DFT results

formula, symmetry, system, method, remark, result, measured
GaInBP3, "P6_3mc, hexagonal", (0001)-plane biaxial strain: -1%, r2SCAN+rVV10, -, calculated smallest direct gap 0.207 eV, -
TaNb2N5, Cmc21, -, HSE, -, calculated smallest direct gap 2.009 eV, -
MoVF8, "P-1, triclinic", -, r2SCAN+U+rVV10, -, formation energy per atom -2.84 eV atom⁻¹, -
CuBiZrS4, Imma, at 0.5 GPa, SevenNet-0 (machine-learned potential), -, lowest Γ-point phonon frequency excluding acoustic modes (imaginary reported as negative) 32.95 1/cm, -
Li2B3O4F3, "P2_12_12_1, orthorhombic", -, r²SCAN, -, C11 31.7 GPa; C12 13.8 GPa; C13 10.5 GPa; C22 138 GPa; C23 49.3 GPa; C33 65.1 GPa, -
CdSn, Pm-3m, -, GGA-PBEsol, -, cell volume per atom 24.4 A^3/atom, -
ZnCN2, I-4m2, -, an optimally tuned hybrid with spin-orbit coupling, -, calculated band gap 5.44 eV, ZnCN2 (I-42d): band gap = 4.32 eV (indirect gap)
PtFrTeO6, "P312, trigonal", -, r²SCAN, -, formation energy per atom -1.01 eV atom⁻¹, -
ordered Ba0.5Sr0.5, "Cmmm, orthorhombic", -, WC, -, lowest Γ-point phonon frequency excluding acoustic modes (imaginary reported as negative) 51.53 1/cm, -
Au4Sr2Ge3As, "P-4m2, tetragonal", -, r²SCAN, -, hyperbolic bandwidth 0.00 eV; average interband ε₂ between 800 and 2500 nm 39, -
fcc chromium, -, -, r2SCAN-L, -, calculated band gap 0.00 eV, "Cr (phase not stated): band gap = 0 eV (metallic, no gap)"
ZnCs2Cl2Br2, "I4/mmm, tetragonal", -, HSE, -, lowest Γ-point phonon frequency excluding acoustic modes (imaginary reported as negative) -94.13 1/cm, -
Sc6BiTe5, "C2/m, monoclinic", -, r2SCAN+rVV10, -, Im ε_inter at ħω = 3 eV 7.8; Im ε_inter at ħω = 5 eV 8.9, -
FeMnSr3O7, "I4mm, tetragonal", "N_O defect (next to 1 Fe and 1 Mn), 1 out of 28", vdW-DF-cx, doubtful, total magnetic moment per cell 25.56 Bohr magnetons, -
YAgS2, Pnma, -, r²SCAN, -, electron m* (∥ b) 0.46 m_0; electron effective mass m_e* along the a direction 0.60 m_0; m_e*[001] 0.70 m_0, -
Zn2SeTe, P-4m2, -, Stillinger-Weber (force field), -, E − E(P3m1) -7.89 meV atom⁻¹, -
MgTi11O20, Cm, -, r2SCAN+U, -, energy above the ground-state hull 0.0 meV atom⁻¹; density 3.84 g cm⁻³, -
SrPd5P2, Immm, -, r²SCAN, -, Pd–P nearest-neighbor distance 2.30 Å; Sr–P nearest-neighbor distance 3.21 Å, -
UCrAlO6, "P-31c, trigonal", -, r2SCAN+U shifted to the HSE06 gap, -, "calculated E_onset − E_g 0.09 eV; direct-transition absorption onset at α = 10 × 10⁴ cm⁻¹ 3.15 eV; absorption coefficient at 589 nm from direct transitions 0.00 per μm; ideal solar cell efficiency η (thickness L = 0.5 μm, direct absorption) 7.2 %", -
P4_2/mmc PtS(112) on C2/m AlNbO4(110), -, -, r2SCAN+rVV10 with HSE06 band edges, -, valence band discontinuity ΔE_v (positive if higher in the film) 3.05 eV; conduction band discontinuity ΔE_c (positive if higher in the film) -0.50 eV, -
C14H18Cl2N2O2, "P-1, triclinic", -, r2SCAN+rVV10, -, energy above the ground-state hull 190 meV atom⁻¹; cohesive energy of the solid 4.67 eV atom⁻¹; density 1.52 g cm⁻³, -
C15 ZrCo2, Fd-3m, -, r²SCAN, "metallic, and in good metals electrons carry most of the heat", electronic thermal conductivity from the Wiedemann–Franz law at room temperature 16 W/mK; K/G 2.17; longitudinal sound velocity 5.67 km s⁻¹; speed of sound (transverse waves) 3.03 km s⁻¹; average speed of sound 3.38 km s⁻¹; characteristic Debye temperature Θ 418 K; minimum lattice thermal conductivity κ_min 1.1 W/mK, Debye temperature = 420 K (from elastic constants)
tetragonal praseodymium orthovanadate, "I4_1/amd, tetragonal", -, r²SCAN, -, largest ω_LO among the polar modes 951 1/cm, -
zinc-blende gallium antimonide, "F-43m, cubic", (Zn_Ga–Zn_Ga) defect complex, HSE, -, E_b (positive = bound) for (Zn_Ga-Zn_Ga)²⁻ from Zn_Ga¹⁻ + Zn_Ga¹⁻ -0.23 eV, -